When hexagonal Ba4RhCuZn2 (P-6m2) is calculated with r²SCAN+rVV10, the absorption cross section per particle volume (C_abs/V) for a small sphere immersed in water, 400 to 700 nm is 33 μm²/μm³ and the absorption cross section per particle volume (C_abs/V) for a small sphere immersed in water, 700 to 1350 nm is 8.2 μm²/μm³.

When a C atom occupying an O lattice site in orthorhombic BT4 (Pmmn) (Wyckoff site 2b, x = 0.25, y = 0.75, z = 0.16, growth conditions minimizing the defect formation energy) is calculated with r²SCAN with HSE06 band edges (remark: further charges may be stable), the formation energy (charge +4, Fermi level at VBM) is -8.50 eV, the formation energy (charge +3, Fermi level at VBM) is -5.03 eV, the formation energy (charge +2, Fermi level at VBM) is -1.85 eV, the formation energy (charge 0, Fermi level at VBM) is 4.50 eV and the formation energy (charge -1, Fermi level at VBM) is 7.68 eV.

We ran r2SCAN meta-GGA on Ra2SiO4 (C2/c) (remark: the crystal is unstable) and found that its −ΔE_rxn with H2O(s) is 0.20 eV per molecule.

When Li6Sr3Ta2O11 (Pmma) is calculated with r2SCAN meta-GGA, the number of electrons in occupied 5d states per Ta atom is 2.4, the occupied Ta 5d band center relative to the valence band maximum is -3.41 eV, the number of electrons in occupied 2p states per O atom is 5.2 and the occupied O 2p band center relative to the valence band maximum is -1.96 eV.

We ran r2SCAN meta-GGA on a (100)-oriented cubic Zr3TaC4 surface (Pm-3m) (ZrTaC2 termination above Zr2C2) and found that its work function Φ is 3.65 eV.

When cubic Ba4Cu3SnO9 (Pm-3n) is calculated with r2SCAN meta-GGA (remark: without LO-TO splitting), the highest optical phonon frequency at Γ is 668 1/cm.

We ran r²SCAN+U+rVV10 shifted to the HSE06 gap on HgMn5Br12 (C2/m) and found that its zero-frequency electronic refractive index is 1.99, its high-frequency dielectric constant is 3.98, its refractive index n (λ = 589 nm) is 2.05, its Δn (long-wavelength limit) is 0.049, its birefringence value (Δn) at λ = 589 nm is 0.055 and its constringence is 23.

We ran r2SCAN meta-GGA on CdIn2S4 (Fd-3m) (at 300 K) and found that its lattice contribution to the thermal conductivity is 5.8 W/(m·K), its isotopically pure lattice thermal conductivity is 5.9 W/(m·K), its lattice thermal conductivity including grain-boundary scattering (100 nm grains) is 2.5 W/(m·K), its lattice thermal diffusivity αL is 3.6 mm²/s, its constant-volume heat capacity is 1.64 MJ/(m³ K) and its anharmonic phonon line width in % of frequency (heat-capacity-weighted average) is 2.4.

We ran r²SCAN+rVV10 with HSE06 band edges on an Al atom occupying a W lattice site in 2H-tungsten(IV) sulfide (P63/mmc) (remark: further charges may be stable) and found that its transition level ε(0/-1) measured from the VBM is 0.38 eV and its transition level ε(0/-1) measured down from the CBM is 1.20 eV.

When monoclinic Cs3LiIrO4 (C2/c) is calculated with r2SCAN meta-GGA, the Ir spin moment magnitude (with SOC) is 1.13 μ_B and the O spin moment magnitude (with SOC) is 0.26 μ_B.

When hexagonal CaPt4Al6 (P-6m2) is calculated with r2SCAN meta-GGA, the interband part of Im ε(ω) at a photon energy of 3 eV is 8.9 and the interband part of Im ε(ω) at a photon energy of 5 eV is 7.8.

When a (110)-oriented orthorhombic Mg4Se3S surface (Pmn21) (MgSe termination above MgSe and MgSe) is calculated with r²SCAN+rVV10, the tensile surface stress τ averaged over in-plane directions is 0.2 N/m.

We ran r²SCAN+U+rVV10 on CsK2MnBr5 (I4/mcm) and found that its conduction-band effective mass parallel to the ab plane is 5.7 m0 and its effective electron mass in the c direction is 5.1 m0.

We ran revTPSS on orthorhombic tin(II) oxide (Cmce) and found that its computed bandgap is 1.24 eV. In the lab, SnO (P4/nmm) shows a band gap of 0.7 eV.

We ran N12 on a neutral missing K atom (13-fold site) in tetragonal K2Na2SSe (P4mm) (24-atom supercell, elemental reference states) (remark: doubtful: it includes the strain energy of another functional's geometry) and found that its formation energy is 2.59 eV.

We ran r²SCAN with HSE06 band edges on Mg on Sc's site in YScO3 (Ibca) (site 8b at 0.25 0.25 0.25, in the growth that favours it most) and found that its formation energy (charge +1, Fermi level at VBM) is 1.46 eV, its formation energy (charge 0, Fermi level at VBM) is 1.84 eV and its formation energy (charge -1, Fermi level at VBM) is 2.86 eV.

When monoclinic KRuO3 (P21/c) is calculated with DFT (PBEsol) (remark: doubtful: the cell isn't fully relaxed), the total magnetic moment per atom is 0.05 μ_B/atom.

When Ba4Ag3Sn (Pmm2) is calculated with r2SCAN meta-GGA, the barium 5d density of states at the Fermi energy per eV per barium atom is 0.76, the silver 4d density of states at the Fermi energy per eV per silver atom is 0.030, the tin 5s density of states at the Fermi energy per eV per tin atom is 0.018 and the tin 5p density of states at the Fermi energy per eV per tin atom is 0.76.

When a (112)-oriented tetragonal La2Te surface (I4/mmm) is calculated with r²SCAN+rVV10, the work function Φ is 2.85 eV.

When orthorhombic RbHg2InTe4 (I222) is calculated with r²SCAN+rVV10, the formation enthalpy is -0.50 eV/atom.

When triclinic C5H16N2O10P2 (P-1) (at 1 GPa) is calculated with optPBE-vdW (remark: doubtful: the cell isn't fully relaxed), the cell volume per atom is 8.5 Å³/atom. In the lab, C5H16N2O10P2 (P-1) at ambient pressure shows a volume of 8.76 Å³/atom (193 K, diffraction).

When a neutral missing Te atom in rhombohedral CdZnTe2 (R3m) (Wyckoff position 3a at (0, 0, 0.62), Te-rich limit) is calculated with r²SCAN+rVV10, the unrelaxed formation energy E_f is 3.83 eV and the change in net magnetic moment is 0.0 μ_B.

We ran DFT (PBEsol) on a neutral missing Ge atom in tetragonal Sr4GeS5 (I4) (40-atom supercell, elemental reference states) and found that its formation energy is 1.70 eV.

We ran r2SCAN meta-GGA on Zr2BSe (R-3m) and found that its elastic constant C11 is 261 GPa, its elastic constant C12 is 66.9 GPa, its elastic constant C13 is 76.3 GPa, its elastic constant C33 is 244 GPa, its elastic constant C44 is 103 GPa and its elastic constant C14 is 24.7 GPa.